Calculated properties

| crystal | symmetry | experimental value | theory | remark | result |
|---|---|---|---|---|---|
| full-Heusler Fe2MnSi | - | - | DFT-r2SCAN | - | phonon cutoff frequency 386 cm⁻¹; DOS-weighted average phonon frequency ωav 268 cm⁻¹; ΘD from the first moment of the phonon DOS 515 K; widest gap in the phonon density of states 0 cm⁻¹; E_ZPE 49.9 meV atom⁻¹; isochoric specific heat capacity (298 K) 0.443 J/(g K) |
| neodymium metaphosphate | C2221 | - | DFT-r2SCAN | - | phonon cutoff frequency 1370 cm⁻¹; maximum ωLO(Γ) 1365 cm⁻¹; DOS-weighted average phonon frequency ωav 521 cm⁻¹; ΘD from the first moment of the phonon DOS 1000 K; widest gap in the phonon density of states 133 cm⁻¹; E_ZPE 96.9 meV atom⁻¹ |
| SrCuSeF | P4/nmm | - | DFT-r2SCAN | - | phonon cutoff frequency 381 cm⁻¹; maximum ωLO(Γ) 381 cm⁻¹; DOS-weighted average phonon frequency ωav 153 cm⁻¹; ΘD from the first moment of the phonon DOS 294 K; widest gap in the phonon density of states 14 cm⁻¹; E_ZPE 28.5 meV atom⁻¹ |
| MgCd4S5 | I-4 | - | r2SCAN+rVV10 | - | phonon cutoff frequency 369 cm⁻¹; maximum ωLO(Γ) 369 cm⁻¹; DOS-weighted average phonon frequency ωav 191 cm⁻¹; ΘD from the first moment of the phonon DOS 366 K; widest gap in the phonon density of states 52 cm⁻¹; E_ZPE 35.5 meV atom⁻¹ |
| Zn4MnTe4Se | I-4 | - | r2SCAN+rVV10 | - | phonon cutoff frequency 220 cm⁻¹; maximum ωLO(Γ) 220 cm⁻¹; DOS-weighted average phonon frequency ωav 133 cm⁻¹; ΘD from the first moment of the phonon DOS 255 K; widest gap in the phonon density of states 13 cm⁻¹; E_ZPE 24.7 meV atom⁻¹ |
| MgPdPt2O6 | Cmmm | - | DFT-r2SCAN | - | phonon cutoff frequency 755 cm⁻¹; maximum ωLO(Γ) 737 cm⁻¹; DOS-weighted average phonon frequency ωav 403 cm⁻¹; ΘD from the first moment of the phonon DOS 774 K; widest gap in the phonon density of states 0 cm⁻¹; E_ZPE 75.0 meV atom⁻¹ |
| SrSm2Al2O7 | I4/mmm | SrSm2Al2O7 (alloy, I4/mmm): Debye temperature 598 K (94.8% dense, from elastic constants, from ultrasonic sound velocities) | DFT-r2SCAN | - | phonon cutoff frequency 798 cm⁻¹; maximum ωLO(Γ) 776 cm⁻¹; DOS-weighted average phonon frequency ωav 364 cm⁻¹; ΘD from the first moment of the phonon DOS 698 K; widest gap in the phonon density of states 0 cm⁻¹; E_ZPE 67.7 meV atom⁻¹ |
| TiRuRhGa | F-43m | - | DFT-r2SCAN | may be too low, without LO-TO splitting | phonon cutoff frequency 339 cm⁻¹ |
| BaCdAs2O7 | P-1 | - | DFT-r2SCAN | - | phonon cutoff frequency 929 cm⁻¹; maximum ωLO(Γ) 929 cm⁻¹; DOS-weighted average phonon frequency ωav 361 cm⁻¹; ΘD from the first moment of the phonon DOS 692 K; widest gap in the phonon density of states 183 cm⁻¹; E_ZPE 67.1 meV atom⁻¹ |
| CaIrF6 | R-3 | - | DFT-r2SCAN | - | phonon cutoff frequency 645 cm⁻¹; maximum ωLO(Γ) 645 cm⁻¹; DOS-weighted average phonon frequency ωav 266 cm⁻¹; ΘD from the first moment of the phonon DOS 509 K; widest gap in the phonon density of states 71 cm⁻¹; E_ZPE 49.4 meV atom⁻¹ |
| BaAlSi4O3N5 | Cmc21 | - | DFT-r2SCAN | - | phonon cutoff frequency 1193 cm⁻¹; maximum ωLO(Γ) 1193 cm⁻¹; DOS-weighted average phonon frequency ωav 537 cm⁻¹; ΘD from the first moment of the phonon DOS 1030 K; widest gap in the phonon density of states 68 cm⁻¹; E_ZPE 99.8 meV atom⁻¹ |
| KNaEuTaO5 | P4/nmm | - | DFT-r2SCAN | - | phonon cutoff frequency 845 cm⁻¹; maximum ωLO(Γ) 841 cm⁻¹; DOS-weighted average phonon frequency ωav 305 cm⁻¹; ΘD from the first moment of the phonon DOS 585 K; widest gap in the phonon density of states 45 cm⁻¹; E_ZPE 56.7 meV atom⁻¹ |